Task: estimate the DFT (r2SCAN) result for orthorhombic RaAl4S7 (space group Pmn21).
Answer: calculated electronic band gap 3.72 eV

Task: estimate the LAK result for Ge4RuP4 (space group P1) (remark: doubtful: it includes the strain energy of another functional's geometry).
Answer: enthalpy of formation -0.20 eV atom⁻¹

Q: What does DFT (r2SCAN) give for tetragonal CaGa2Al2 (space group I4/mmm)?
A: The atomic volume is 19.7 Å³ per atom.
In the lab, it shows a volume of 20.16 Å³/atom (diffraction).

Q: What does r²SCAN+D3(BJ) give for tetragonal MgCu2SnSe4 (space group P-42m) (remark: doubtful: the average over energy may be far from the value at the Fermi level itself, and can even change the other way)?
A: The average DOS within approximately ±0.4 eV of the Fermi level is 0.206 states/eV per atom.

Q: What does DFT (r2SCAN) give for LaAuGa3 (space group Cmcm)?
A: The bandwidth of hyperbolic dispersion is 0.00 eV and the average interband ε₂ between 800 and 2500 nm is 28.

Q: What does DFT (r2SCAN) give for θ-aluminum(III) oxide (space group C2/m) (remark: without LO-TO splitting)?
A: The maximum zone-center phonon frequency (no LO-TO splitting) is 843 1/cm.
In the lab, Al2O3 (corundum, R-3c) shows a highest zone-centre phonon of 751 cm⁻¹ (ceramic, Raman backscattering).

Q: What does PBEsol+U give for cubic Ba2UNiO6 (space group Fm-3m)?
A: The maximum site-projected spin moment is 1.436 Bohr magnetons.

Task: estimate the r²SCAN+rVV10 result for SrCu2SiTe4 (space group I-42m).
Answer: elastic shear modulus 8 GPa and modulus of elasticity in tension 21 GPa

Q: What does DFT (r2SCAN) give for trigonal LiHoCdP2 (space group P-3m1)?
A: The atomic volume is 20.1 Å³ per atom.

Q: What does DFT (r2SCAN) give for WPd14Cu (space group P4/mmm)?
A: The electric field gradient (EFG) Vzz at tungsten nuclei is -2.59 ×10²¹ V/m², the EFG asymmetry parameter η at the W site is 0.00, the electric field gradient (EFG) Vzz at copper nuclei is 1.28 ×10²¹ V/m², the EFG asymmetry parameter η at the Cu site is 0.00, the absolute value of eQV_zz/h at the copper nucleus is 6.81 MHz and the highest Cu NQR frequency is 3.41 MHz.

Task: estimate the DFT (r2SCAN) result for Ni5ZnSe (space group P4/mmm).
Answer: bulk resistivity times mean free path along the axis where the product is largest 38.1 ×10⁻¹⁶ Ω m²

Q: What does DFT (r2SCAN) give for monoclinic MnCrNbTe4 (space group Cm) (remark: has imaginary modes; may be too low, without LO-TO splitting)?
A: The largest phonon frequency in the Brillouin zone is 229 1/cm.

Task: estimate the hybrid DFT (HSE06) result for monoclinic Sr7Re4O19 (space group C2/m).
Answer: maximum absolute site-projected moment within Re spheres 0.42 Bohr magnetons

Task: estimate the r²SCAN with HSE06 band edges result for an Ag vacancy in tetragonal lanthanum silver oxysulfide (space group P4/nmm) (in the growth that favours it most) (remark: The perfect crystal gains by a distortion that a defect or a carrier set off in another calculation, so it is probably unstable at 0 K, and these numbers are for the undistorted form).
Answer: formation energy E_f of the defect with charge 0 for a Fermi level at the top of the valence band 0.88 eV and formation energy E_f of the defect with charge -1 for a Fermi level at the top of the valence band 0.90 eV

Task: estimate the HISS result for monoclinic Zn3In3AsP2Te3 (space group Cm).
Answer: calculated electronic band gap 1.59 eV

Q: What does DFT (r2SCAN) give for tetragonal HfMn2Si2 (space group I4/mmm)?
A: The absolute local spin moment on Mn including SOC is 2.29 Bohr magnetons and the total spin moment M_spin with spin–orbit coupling (SOC) is 4.45 μB per formula unit.

Task: estimate the DFT (r2SCAN) result for orthorhombic ZrMoMn (space group Imma).
Answer: enthalpy of formation -0.11 eV atom⁻¹

Q: What does hybrid DFT (HSE06) give for rhombohedral Hf2NbMo3 (space group R-3m) (-1% biaxial strain in the (0001) plane)?
A: The calculated electronic band gap is 0.00 eV.

Task: estimate the DFT (r2SCAN) result for SrLaPd4Si4 (space group P4/mmm).
Answer: bulk modulus B0 114 GPa

Q: What does r²SCAN+U give for orthorhombic Mg3VO4 (space group Cmmm) (at 600 K)?
A: The 50% thermal conductivity accumulation frequency at 100 nm grain size is 197 1/cm and the 90% thermal conductivity accumulation frequency at 100 nm grain size is 376 1/cm.

Q: What does r²SCAN+rVV10 give for tetragonal MoMn3As3 (space group P4/nmm)?
A: The enthalpy of formation is -0.22 eV atom⁻¹.

Q: What does DFT (r2SCAN) give for HgMn4PaS8 (space group R3m)?
A: The Fermi-level DOS projected onto Hg 5d orbitals (per eV per Hg atom) is 0.027, the Fermi-level DOS projected onto Mn 3d orbitals (per eV per Mn atom) is 0.33, the Fermi-level DOS projected onto Pa 6d orbitals (per eV per Pa atom) is 0.13, the Fermi-level DOS projected onto Pa 5f orbitals (per eV per Pa atom) is 0.18 and the Fermi-level DOS projected onto S 3p orbitals (per eV per S atom) is 0.30.

Q: What does r²SCAN+rVV10 give for orthorhombic Y2Se2S (space group Immm) (at 600 K)?
A: The median speed of the phonons responsible for heat conduction along the easiest heat-flow direction is 2.0 km/s and the median lifetime of heat-carrying phonons along the direction of highest thermal conductivity is 7.4 ps.

Q: What does rev-vdW-DF2 give for berndtite (stannic sulfide) (space group P-3m1)?
A: The sliding energy barrier is 2.18 meV/Å² and the interlayer sliding barrier (at the harder gap if there are two) is 2.18 meV/Å².

Task: estimate the r²SCAN+rVV10 result for triclinic C14H18Cu2N2O14 (space group P-1).
Answer: effective mass of holes at an angle of 18° to [1−10] 16 m₀

Q: What does DFT (r2SCAN) give for trigonal MgZn7O8 (space group P3m1)?
A: The average partial charge on magnesium by Bader partitioning is 1.74 e, the average partial charge on zinc by Bader partitioning is 1.28 e and the average partial charge on oxygen by Bader partitioning is -1.34 e.

Task: estimate the r²SCAN+U result for trigonal CoGeIrO6 (space group P-31c).
Answer: valence-band separation Ev1 − Ev2 within the VBM spin channel 0.04 eV

Task: estimate the r²SCAN+D3(BJ) result for rhombohedral Ca3Sb2S4Te2 (space group R-3m).
Answer: frequency of the lowest Γ-point optical mode (negative values denote imaginary frequencies) 25.06 1/cm

Task: estimate the DFT (PBEsol) result for MoP2 (space group Cmc21) (+1.5% uniaxial strain along [100], other dimensions held).
Answer: average DOS within approximately ±0.2 eV of the Fermi level 0.175 states/eV per atom, E_strain 3.173 meV per atom and tension-positive uniaxial stress 4.671 GPa

Q: What does r²SCAN+rVV10 shifted to the HSE06 gap give for monoclinic KNaSe5 (space group Cm)?
A: The calculated blueshift of the absorption onset from the bandgap is 0.47 eV, the lowest photon energy with direct absorption coefficient α_dir ≥ 10 μm⁻¹ is 1.96 eV, the optical absorption coefficient for vertical transitions at a wavelength of 589 nm is 17 per μm and the limiting efficiency of a 0.5-micrometre-thick solar cell based on the direct absorption spectrum is 19.3 %.

Task: estimate the r²SCAN+U+rVV10 result for rhombohedral Rb3Tl3CoBr8 (space group R-3m).
Answer: on-site magnetic moment m_Co 2.71 Bohr magnetons

Q: What does r²SCAN+rVV10 with HSE06 band edges give for monoclinic CoGe(001)/tetragonal SrS2(001) (remark: this method failed a lab check: a barrier's change between two metals on one substrate)?
A: The Schottky barrier height for electrons is 1.79 eV and the Schottky barrier height for holes is 0.59 eV.